| crystal | symmetry | case | method | result | measured |
|---|---|---|---|---|---|
| GaP | - | under biaxial strain of +0.75% in the (001) plane | GW (G0W0@PBEsol) | computed min. direct gap 2.604 eV | unstrained GaP (F-43m): smallest direct gap = 2.78 eV (E0 end point of the alloy series) |
| MgCdFe2S5 | P3m1, no. 156 | - | r2SCAN meta-GGA | mean atomic volume 20.6 Å3/atom | - |
| MgGeO2 | R-3m, no. 166 | - | DFT (PBEsol) | hole effective mass mh* harmonically averaged over directions 0.497 mₑ | - |
| AlCu | R-3m, no. 166 | - | DFT (PBE) | near-Fermi-level density of states (DOS, window half-width ≈ 0.2 eV) 0.310 states/eV per atom; mean Fermi speed 9.510 10⁵ m/s; polarization-averaged intraband plasma energy 8.300 eV; ħω_p,ab 8.713 eV; ωp ∥ c 7.407 eV; ρ0λ averaged over transport directions 7.577 10⁻¹⁶ Ω m² | - |